AlIn5As6 [P3m1, No. 156], uniaxial ε_[1-100] = -2.25%, ε_⊥ = 0 by PET-MAD-S 1.6+D3(BJ) (machine-learned potential) (remark: without LO-TO splitting) => highest-frequency Γ mode without LO–TO splitting 375 cm^-1
SrLi2 [P6/mmm] by SevenNet-0 (machine-learned potential) (remark: without LO-TO splitting) => highest-frequency Γ mode without LO–TO splitting 229 cm^-1
HfZr2SiO8 [I-42m], at 10 GPa by DFT-r2SCAN (remark: without LO-TO splitting) => highest-frequency Γ mode without LO–TO splitting 884 cm^-1
CrCo2CuN [P4/mmm] by DFT-PBEsol (remark: without LO-TO splitting) => highest-frequency Γ mode without LO–TO splitting 644 cm^-1
NiPd3Co4 [Immm, No. 71] by SevenNet-l3i5 (machine-learned potential) (remark: without LO-TO splitting) => highest-frequency Γ mode without LO–TO splitting 263 cm^-1
TlFeI3 [Pnma] by r²SCAN+U+rVV10 (remark: without LO-TO splitting) => highest-frequency Γ mode without LO–TO splitting 188 cm^-1
TiSiO4 [Cmmm, No. 65], pressurized to 5 GPa by DFT-PBEsol (remark: without LO-TO splitting) => highest-frequency Γ mode without LO–TO splitting 872 cm^-1
Tl2PbSe2O8 [R-3m, No. 166] by r²SCAN+rVV10 (remark: has imaginary modes; without LO-TO splitting) => highest-frequency Γ mode without LO–TO splitting 866 cm^-1
RbBS3 [P21/c, No. 14] by DFT-r2SCAN (remark: without LO-TO splitting) => highest-frequency Γ mode without LO–TO splitting 753 cm^-1
PdMg6O8 [Fm-3m, No. 225] by DFT-r2SCAN (remark: without LO-TO splitting) => highest-frequency Γ mode without LO–TO splitting 598 cm^-1
Mg2GeO4 [Fddd, No. 70] by rigid-ion Morse (force field) (remark: without LO-TO splitting) => highest-frequency Γ mode without LO–TO splitting 931 cm^-1; vs lab value: Mg2GeO4 (Fd-3m): highest zone-centre phonon = 777 cm⁻¹ (powder, Raman)
Ni6Pd5Pt [Pmm2, No. 25] by MACE-MPA-0 (machine-learned potential) (remark: without LO-TO splitting) => highest-frequency Γ mode without LO–TO splitting 236 cm^-1
Ni3IrRu5 [P31m, No. 157] by DFT-PBEsol (remark: without LO-TO splitting) => highest-frequency Γ mode without LO–TO splitting 263 cm^-1
M'-TaLuO4 [P2/c, No. 13], +2.4% isotropic strain within the (100) plane by DFT-PBEsol (remark: without LO-TO splitting) => highest-frequency Γ mode without LO–TO splitting 803 cm^-1
cubic PbF2 by SCAN (remark: without LO-TO splitting) => highest-frequency Γ mode without LO–TO splitting 254 cm^-1; vs lab value: highest zone-centre phonon = 257 cm⁻¹ (300 K, Raman scattering)
Tl2TiI6O18 [R-3, No. 148] by DFT-r2SCAN (remark: without LO-TO splitting) => highest-frequency Γ mode without LO–TO splitting 842 cm^-1
SnCdSTe [Pmm2, No. 25] by DFT-PBEsol (remark: without LO-TO splitting) => highest-frequency Γ mode without LO–TO splitting 232 cm^-1
sylvanite (AuAgTe4) by DFT (LDA) (remark: without LO-TO splitting) => highest-frequency Γ mode without LO–TO splitting 171 cm^-1; vs lab value: highest zone-centre phonon = 158 cm⁻¹ (300 K, polarized Raman)
Sn3Ni2 [P-3m1, No. 164] by MACE-MPA-0 (machine-learned potential) (remark: without LO-TO splitting) => highest-frequency Γ mode without LO–TO splitting 161 cm^-1
Mg2ZrIn [P4/mmm] by DFT-PBEsol (remark: without LO-TO splitting) => highest-frequency Γ mode without LO–TO splitting 274 cm^-1
Zr2HfBa3O9 [P-3m1, No. 164] by DFT-r2SCAN (remark: without LO-TO splitting) => highest-frequency Γ mode without LO–TO splitting 787 cm^-1
Cr3N2 [R-3m, No. 166] by SevenNet-0 (machine-learned potential) (remark: without LO-TO splitting) => highest-frequency Γ mode without LO–TO splitting 710 cm^-1
Al4NSb3 [I-42m], +1.5% uniaxial strain along [110] by DFT-r2SCAN (remark: without LO-TO splitting) => highest-frequency Γ mode without LO–TO splitting 560 cm^-1
Hg4Se3S [Amm2, No. 38], -1.5% [010] uniaxial strain by MACE-MPA-0 (machine-learned potential) (remark: without LO-TO splitting) => highest-frequency Γ mode without LO–TO splitting 214 cm^-1
SnAgY2 [Amm2, No. 38] by MACE-MPA-0 (machine-learned potential) (remark: without LO-TO splitting) => highest-frequency Γ mode without LO–TO splitting 145 cm^-1
NiSr2I6 [C2/m, No. 12] by r²SCAN+rVV10 (remark: without LO-TO splitting) => highest-frequency Γ mode without LO–TO splitting 218 cm^-1
VLaO3 [P21/c, No. 14] by r²SCAN+U (remark: without LO-TO splitting) => highest-frequency Γ mode without LO–TO splitting 676 cm^-1
AlNiMoTa [F-43m, No. 216] by SOGGA11 (remark: without LO-TO splitting) => highest-frequency Γ mode without LO–TO splitting 269 cm^-1
CaRhSi [P4/nmm] by SevenNet-0 (machine-learned potential) (remark: without LO-TO splitting) => highest-frequency Γ mode without LO–TO splitting 318 cm^-1
La2Br5 [P21/m, No. 11] by r²SCAN+rVV10 (remark: without LO-TO splitting) => highest-frequency Γ mode without LO–TO splitting 177 cm^-1
SnLa4Ge3 [Cm, No. 8] by DFT-r2SCAN (remark: without LO-TO splitting) => highest-frequency Γ mode without LO–TO splitting 167 cm^-1
AuScSr2O6 [Fm-3m, No. 225], lattice fixed to that of Ba2ScAuO6 by r²SCAN+D3(BJ) (remark: without LO-TO splitting) => highest-frequency Γ mode without LO–TO splitting 735 cm^-1